rock-salt TbTe; r2SCAN+rVV10; formation energy: -1.57 eV atom⁻¹ [experiment: formation enthalpy -340 kJ/mol, or -1.762 eV/atom (powder, 298 K, EMF of concentration cells)]
CaTaN2 [I41/amd]; DFT (LDA) (remark: doubtful: it includes the strain energy of another functional's geometry); formation energy: -1.72 eV atom⁻¹ [experiment: CaTaN2 (R-3m): formation enthalpy -643.7 kJ/mol (powder, high-temperature oxide melt drop solution calorimetry)]
Ga₃Rh₂Fe [P4/mmm]; hybrid DFT (HSE06); formation energy: -0.48 eV atom⁻¹
Sn2Si7C [R3m]; DFT-PBEsol; formation energy: 0.23 eV atom⁻¹